{"compound": "monoclinic C2H8N6NiS2", "space_group": "No. 14", "system": "at p = 2 GPa", "method": "DFT (LDA)", "remark": "doubtful", "electron band mass [m0]": 2.34}
{"compound": "Li4PtCrO6", "space_group": "C2", "method": "DFT (r2SCAN)", "electron band mass [m0]": 4.80}
{"compound": "C4Cl6Ge2O4Ru", "space_group": "P21/c", "method": "optPBE-vdW", "remark": "doubtful", "electron band mass [m0]": 6.10}
{"compound": "orthorhombic KAlO2", "system": "biaxially strained by -1.6% in the (001) plane", "method": "DFT (r2SCAN)", "electron band mass [m0]": 0.43}
{"compound": "GaSiPS", "space_group": "P3m1", "method": "r²SCAN+rVV10", "electron band mass [m0]": 0.48}
{"compound": "BaPdS2", "space_group": "Cmcm", "method": "r²SCAN+rVV10", "electron band mass [m0]": 0.59}
{"compound": "SrCr2F6", "space_group": "C2/m", "method": "r²SCAN+U", "electron band mass [m0]": 19.00}
{"compound": "orthorhombic Bi2S3", "space_group": "No. 56", "system": "biaxially strained by +2.4% in the (001) plane", "method": "DFT (PBEsol)", "remark": "doubtful", "electron band mass [m0]": 0.29, "lab value": "Bi2S3 (Pnma): electron mass = 0.76 m_e (polycrystal, 3.4e+19 carriers per cm³, 295 K)"}